Formula & Symmetry & Functional & Result & expt. \\
\hline
Zn2Sn2SbP3 & Pmm2 & HSE06 with spin-orbit coupling & single-axis share of the spin texture at the conduction band minimum in HSE06 90 %; CBM spin splitting (HSE06) 0.000 meV; HSE06+SOC band gap 0.44 eV; single-axis spin fraction at the valence band edge in HSE06 65 %; VBM spin splitting (HSE06) 0.000 meV; αR (CBM, HSE06) 0.13 eV Å & - \\
α-iodic acid (HIO3) & - & HSE06 with spin-orbit coupling & single-axis share of the spin texture at the conduction band minimum in HSE06 100 %; CBM spin splitting (HSE06) 375 meV; HSE06+SOC band gap 4.26 eV; VBM spin splitting (HSE06) 46 meV; HSE06+SOC band gap indirectness (E_dir − Eg) 0.15 eV & - \\
Cs3Tl(TeO3)2 & Cm & HSE06 with spin-orbit coupling & single-axis share of the spin texture at the conduction band minimum in HSE06 99 %; CBM spin splitting (HSE06) 32 meV; HSE06+SOC band gap 3.11 eV; single-axis spin fraction at the valence band edge in HSE06 57 %; VBM spin splitting (HSE06) 4 meV; αR (CBM, HSE06) 0.56 eV Å & - \\
In2Se3 & R3m & HSE06 with spin-orbit coupling & single-axis share of the spin texture at the conduction band minimum in HSE06 50 %; CBM spin splitting (HSE06) 0.000 meV; HSE06+SOC band gap 1.38 eV; VBM spin splitting (HSE06) 15 meV; αR (CBM, HSE06) 0.09 eV Å; overall single-axis fraction of the CBM spin texture (HSE06) 50 % & band gap 1.25 eV (alpha (3R), rhombohedral layered, 300 K, scanning tunnelling spectroscopy) \\